We ran HSE06 hybrid DFT on SrNiF4 (space group No. 14) and found that its calculated least direct gap is 6.37 eV.
We ran HSE06 hybrid DFT on Zn3Fe2SiS8 (space group Aem2) and found that its calculated least direct gap is 1.91 eV.
We ran HSE06 hybrid DFT on K2(NO2)(NO3) (space group No. 26) and found that its calculated least direct gap is 4.07 eV.
When KCoScBr6 (space group No. 5) is calculated with HSE06 hybrid DFT, the calculated least direct gap is 3.95 eV.
We ran B3LYP on Cu3AsSe2S2 (space group No. 5) and found that its calculated least direct gap is 0.83 eV, its density is 4.79 g/cm³ and its energy above competing phases is 5 meV/atom.
We ran GW (G0W0 from r2SCAN) on Sr4HfO6 (space group No. 167) and found that its calculated least direct gap is 6.00 eV, its quasiparticle weight at valence top is 0.77, its quasiparticle weight at conduction bottom is 0.84, its calculated band gap with spin-orbit coupling is 5.95 eV and its calculated least direct gap with spin-orbit coupling is 5.95 eV.
As measured, PbCu2O2 (C2/c) has a band gap of 1.7 eV (powder, optical measurement). We ran DD-RSH-CAM with spin-orbit coupling on PbCu2O2 (space group No. 15) (geometry optimized with r2SCAN) and found that its calculated least direct gap is 1.93 eV.
We ran HSE06 hybrid DFT on GaGe2AsTe6 (space group No. 146) and found that its calculated least direct gap is 1.12 eV.
We ran HSE06+D3 on Ag2BeSiTe4 (space group No. 82) and found that its calculated least direct gap is 2.03 eV, its density is 5.97 g/cm³ and its energy above competing phases is 6 meV/atom.
When SrN (space group C2/m) is calculated with r2SCAN meta-GGA, the calculated least direct gap is 0.66 eV.
We ran r2SCAN+rVV10 on hafnium tungstate (HfW2O8) (space group No. 164) and found that its calculated least direct gap is 4.29 eV and its calculated band gap with spin-orbit coupling is 4.09 eV.
We ran HSE06 hybrid DFT on MnInZrF7 (space group No. 63) and found that its calculated least direct gap is 5.13 eV.
We ran HSE06 hybrid DFT on Mg(HSeO3)2 (space group P21/c) and found that its calculated least direct gap is 6.12 eV and its calculated band gap with spin-orbit coupling is 5.94 eV.
In experiments on Zn2TiO4 (cubic inverse spinel, Fd-3m), the optical gap is 3.44 eV (direct Tauc plot, phase assigned within multiphase powder, diffuse reflectance Tauc plot). In experiments on Zn2TiO4 (spinel, Fd-3m), the density is 5.12 g/cm³. When ordered inverse spinel zinc orthotitanate is calculated with HSE06 hybrid DFT, the calculated least direct gap is 4.24 eV, the density is 5.32 g/cm³ and the energy above competing phases is 18 meV/atom.
We ran optB86b-vdW on sodium metasilicate (Na2SiO3) (space group No. 36) and found that its calculated least direct gap is 4.28 eV.
We ran HSE06 hybrid DFT on copper(I) hexafluoroantimonate (CuSbF6) (space group No. 225) and found that its calculated least direct gap is 0.48 eV, its calculated band gap with spin-orbit coupling is 0.47 eV and its calculated least direct gap with spin-orbit coupling is 0.47 eV.
We ran HSE06 hybrid DFT on Ac6CmO12 (space group R-3) and found that its calculated least direct gap is 1.63 eV and its calculated band gap with spin-orbit coupling is 1.59 eV.
We ran r2SCAN+rVV10 on Tl3Sm2TbS6 (space group No. 12) (remark: 4f levels left out) and found that its calculated least direct gap is 2.27 eV, its calculated band gap with spin-orbit coupling is 1.78 eV and its calculated least direct gap with spin-orbit coupling is 2.08 eV.
When TlAmTe2 (space group No. 166) is calculated with HSE06 hybrid DFT, the calculated least direct gap is 1.15 eV.
We ran HSE06 hybrid DFT on BaP2S6 (space group No. 15) and found that its calculated least direct gap is 3.32 eV and its calculated band gap with spin-orbit coupling is 3.08 eV.
When NaTi2SbO6 (space group P4mm) is calculated with HSE06 hybrid DFT, the calculated least direct gap is 4.30 eV, the calculated band gap with spin-orbit coupling is 3.16 eV and the calculated least direct gap with spin-orbit coupling is 4.25 eV.
As measured, NaInO2 (R-3m) has a band gap of 3.9 eV (rhombohedral delafossite, powder, diffuse reflectance spectroscopy). When NaInO2 (space group R-3m) (on the r2SCAN structure) is calculated with r2SCANh, the calculated least direct gap is 3.55 eV.
We ran r2SCANh on cobalt gallate (CoGa2O4) (space group No. 74) (geometry: r2SCAN+U) and found that its calculated least direct gap is 2.06 eV.
We ran HSE06 hybrid DFT on CaAl2C2 (space group No. 164) and found that its calculated least direct gap is 2.77 eV.
When BaLuSi4N7 (space group No. 186) is calculated with HSE06 hybrid DFT, the calculated least direct gap is 4.43 eV and the calculated band gap with spin-orbit coupling is 4.24 eV.
We ran r2SCAN+U on Li4CoIrO6 (space group No. 5) and found that its calculated least direct gap is 0.32 eV and its calculated band gap with spin-orbit coupling is 0.18 eV.
We ran HSE06 hybrid DFT on Ca2TiO4 (space group No. 14) and found that its calculated least direct gap is 6.02 eV and its calculated band gap with spin-orbit coupling is 5.96 eV.
We ran HSE06 hybrid DFT on RbCmS2 (space group No. 194) and found that its calculated least direct gap is 3.12 eV and its calculated band gap with spin-orbit coupling is 2.97 eV.
When WO2(SeO3) (space group No. 9) is calculated with r2SCAN meta-GGA, the calculated least direct gap is 2.82 eV and the calculated band gap with spin-orbit coupling is 2.75 eV.
We ran HSE06 hybrid DFT on LiNpTi2O8 (space group No. 12) and found that its calculated least direct gap is 2.60 eV, its calculated band gap with spin-orbit coupling is 2.23 eV and its calculated least direct gap with spin-orbit coupling is 2.26 eV.
We ran GW (G0W0 from r2SCAN) on Cs2SnAs2 (space group No. 72) and found that its calculated least direct gap is 2.31 eV, its quasiparticle weight at valence top is 0.75, its quasiparticle weight at conduction bottom is 0.80, its calculated band gap with spin-orbit coupling is 2.02 eV and its calculated least direct gap with spin-orbit coupling is 2.32 eV.
When KLu2CuS4 (space group No. 63) is calculated with HSE06 hybrid DFT, the calculated least direct gap is 2.19 eV and the calculated band gap with spin-orbit coupling is 2.01 eV.